crystal  space group  case  lab value  functional  direction-averaged lattice thermal conductivity at 300 K from the phonon BTE with a machine-learning interatomic potential [W/mK]  phonon thermal conductivity in the direction of highest conductivity at 300 K from Boltzmann transport calculations with an ML potential [W/mK]  MLIP-BTE phonon thermal conductivity at 300 K, minimised over all directions [W/mK]  MLIP-based Boltzmann-transport lattice thermal conductivity anisotropy (highest/lowest direction) at 300 K  directionally averaged lattice thermal conductivity κ<sub>L</sub> of the isotopically pure crystal at 300 K from the phonon BTE with an ML potential [W/mK]  mean frequency-normalised phonon linewidth at 300 K from MLIP-based Boltzmann transport [%]
tetragonal RbPN<sub>2</sub>  I-42d, No. 122  temperature: 300  -  Boltzmann equation in PET-MAD, on a structure that the potential relaxed and DFT didn't  7.17  7.24  7.03  1.03  7.18  3.6
chalcopyrite BeSiAs2  I-42d  temperature: 300  -  Boltzmann equation in PET-OMAD (on a structure that the potential relaxed and DFT didn't)  100.1  100.4  99.9  1.00  100.8  0.2
P2-NaCoO<sub>2</sub>  P6<sub>3</sub>/mmc, No. 194  temperature: 300  NaCoO2 (R-3m): thermal conductivity 37 W/(m K) (in the basal plane, 300 K)  Boltzmann equation in PET-MAD, on a structure that the potential relaxed and DFT didn't  38.15  51.79  10.87  4.77  38.17  0.8
trigonal BeAuScS<sub>3</sub>  P-3m1, No. 164  temperature: 300  -  Boltzmann equation in PET-OMAD, on a structure that the potential relaxed and DFT didn't  5.21  6.70  2.23  3.01  5.27  3.6